| Crystal | Symmetry | Case | experimental value | Method | Remark | Highest phonon wavenumber at q = 0 (without LO–TO splitting) [cm-1] |
|---|---|---|---|---|---|---|
| rhombohedral BeHgCd2S4 | R3m | - | - | hybrid DFT (HSE06) | without LO-TO splitting | 616 |
| rhombohedral NaRuF6 | R-3 | -1% biaxial strain in the (0001) plane | - | PET-OMat-S (machine-learned potential) | doubtful: it relaxed to a cell whose proportions differ from the given one's by over 8%; without LO-TO splitting | 632 |
| orthorhombic Mn3Co4Ni5 | Pmm2 | - | - | PET-OMat-S (machine-learned potential) | without LO-TO splitting | 282 |
| triclinic C46H26Br6N8O12 | P-1 | at 3 GPa | - | r2SCAN+D3(BJ) | doubtful: the cell isn't fully relaxed; without LO-TO splitting | 3394 |
| tetragonal Pb5GeSn4 | I-4m2 | at 4 GPa | - | DFT (LDA) | without LO-TO splitting | 202 |
| AgGa4AlS8 | P-42m | - | - | hybrid DFT (HSE06) | without LO-TO splitting | 445 |
| Ca3GeO5 | P-43m | - | - | DFT (PBEsol) | without LO-TO splitting | 758 |
| monoclinic Y4Te3Se2S2 | C2/m | - | - | r2SCAN+rVV10 | has imaginary modes; without LO-TO splitting | 310 |
| orthorhombic SiC | Imm2 | at 4 GPa | SiC (3-layer polytype, F-43m) at ambient pressure: highest zone-centre phonon = 795 cm⁻¹ (Raman) | DFT (r2SCAN) | without LO-TO splitting | 912 |
| PtCo3 | Imm2 | - | - | DFT (PBEsol) | without LO-TO splitting | 297 |
| TiCu2Pt | P4/mmm | - | - | PET-OMat-S (machine-learned potential) | without LO-TO splitting | 216 |
| tetragonal Zn2GaPN4 | I-4 | - | - | DFT (PBEsol) | without LO-TO splitting | 865 |